compound  symmetry  case  experiment  theory  result
Bi3Co  P2/c, #13  double counting: fixed, bands: r2scan, kelvin: 600  Bi3Co (Pnma): band gap 0 eV (a metal, no gap)  r²SCAN+DMFT at 600 K with a fixed double counting, paramagnetic  band gap of the paramagnetic state from DMFT 0.0 eV; max. long-lived local moment m_z (DMFT, PM phase) 1.08 Bohr magnetons; maximum DMFT instantaneous local moment √⟨m_z²⟩ 1.66 Bohr magnetons
cubic Laves phase Co2Ti  -  -  -  PBEsol+DMFT at 600 K with a fixed double counting, paramagnetic  band gap of the paramagnetic state from DMFT 0.0 eV; DMFT mass enhancement 1/Z 1.42; DMFT Sommerfeld coefficient C_el/T per formula unit 16.6 mJ/(mol K²); maximum DMFT instantaneous local moment √⟨m_z²⟩ 1.64 Bohr magnetons; max. long-lived local moment m_z (DMFT, PM phase) 0.27 Bohr magnetons
Fe3Al2Ge  P63/mmc  -  -  PBEsol+DMFT at 600 K with a fixed double counting, paramagnetic  band gap of the paramagnetic state from DMFT 0.0 eV; DMFT mass enhancement 1/Z 3.15; DMFT Sommerfeld coefficient C_el/T per formula unit 125.2 mJ/(mol K²); maximum DMFT instantaneous local moment √⟨m_z²⟩ 2.03 Bohr magnetons; max. long-lived local moment m_z (DMFT, PM phase) 1.22 Bohr magnetons
ScTi3N4  R-3m  double counting: fixed, bands: pbesol, kelvin: 600  -  PBEsol+DMFT at 600 K with a fixed double counting, paramagnetic  band gap of the paramagnetic state from DMFT 0.0 eV; DMFT mass enhancement 1/Z 1.18; DMFT Sommerfeld coefficient C_el/T per formula unit 8.8 mJ/(mol K²); max. long-lived local moment m_z (DMFT, PM phase) 0.11 Bohr magnetons; maximum DMFT instantaneous local moment √⟨m_z²⟩ 1.45 Bohr magnetons